Calculated properties

- AlCrO<sub>3</sub> (R3c): r2SCAN density 4.63 g/cm³, energy above competing phases 24 meV/atom, cohesive energy 5.97 eV/atom
- GdH<sub>2</sub>Cl (R-3m): r2SCAN+rVV10 density 5.45 g/cm³, energy above competing phases -21 meV/atom, cohesive energy 3.98 eV/atom
- Al2GeAs2Te (R3m): r2SCAN net magnetic moment 0.0 μB per atom
- AlBN2 (Cm): PET-OMAD-S (machine-learned potential) volume 8 Å³ per atom
- ZrMoN2 (P-6m2): r2SCAN lowest optical phonon at the zone centre (negative if imaginary) 128.9 cm⁻¹, resistivity from phonons at 300 K (in the basal plane) 64.08 μΩ cm, resistivity from phonons at 300 K (along c) 105.4 μΩ cm, electron-phonon coupling constant λ 0.546, electrons' mean free path at 300 K 3.020 nm
- CaFe<sub>2</sub>Si<sub>2</sub> (I4/mmm): r2SCAN shear modulus 56 GPa, Young's modulus 143 GPa
- 2H-AlN, -1% biaxial strain in the (0001) plane: LAK volume 10 Å³ per atom [expt.: unstrained AlN (P63mc): volume = 10.43 Å³/atom (diffraction)]
- NaEuHf<sub>2</sub>O<sub>6</sub> (Cmmm): r2SCAN formation energy -3.3 eV per atom
- NiSeS (Pmn2<sub>1</sub>): r2SCAN density 5.49 g/cm³, cohesive energy 3.73 eV/atom
- TiCrP (Pnma): r2SCAN net magnetic moment 0.0 μB per atom
- wurtzite-derived Mg<sub>2</sub>SbN<sub>3</sub> (Cmc2<sub>1</sub>): r2SCAN+rVV10 volume 13 Å³ per atom
- La<sub>4</sub>ZnAl<sub>3</sub> (Amm2): r2SCAN density 4.99 g/cm³, cohesive energy 3.86 eV/atom, states at Fermi level 0.76 per eV per atom
- CsAgPo (P4/nmm): PBEsol formation energy -0.5 eV per atom
- Gd<sub>3</sub>In (Pm-3m): r2SCAN density 8.34 g/cm³, energy above competing phases -18 meV/atom, cohesive energy 4.00 eV/atom, states at Fermi level 0.73 per eV per atom
- MgGeN<sub>2</sub> (R-3m): HSE06@PBE calculated band gap 3.6 eV [expt.: MgGeN2 (Pna21): band gap = 4.28 eV (film, optical transmittance)]
- La<sub>2</sub>CoNiSe<sub>6</sub> (R-3): MACE-MPA-0 (machine-learned potential) shear modulus (Hill average) 17.77 GPa, Young's modulus (Hill average) 49.29 GPa, elastic constant C11 108.2 GPa, elastic constant C12 76.08 GPa, elastic constant C13 54.13 GPa, elastic constant C33 84.19 GPa